First-principles data

trigonal InGa$_{32}$Al$_{15}$O$_{72}$ (P3, no. 143) | DFT (r2SCAN) | volume: 9.3 Å^3/atom
ZrAl3-type Pd3In (I4/mmm), -1% biaxial strain in the (100) plane | PET-MAD-S 1.6 (machine-learned potential) | volume: 15.9 Å^3/atom
tetragonal Pt$_4$Ni$_3$PdAu$_4$Ga$_4$ (I4mm, no. 107) | PET-OMat-S (machine-learned potential) | volume: 14.9 Å^3/atom
chalcopyrite silver gallium telluride, at 1 GPa | DFT (r2SCAN) | volume: 30.0 Å^3/atom; vs experiment: AgGaTe2 (I-42d) at ambient pressure: volume 29.51 Å³/atom (diffraction)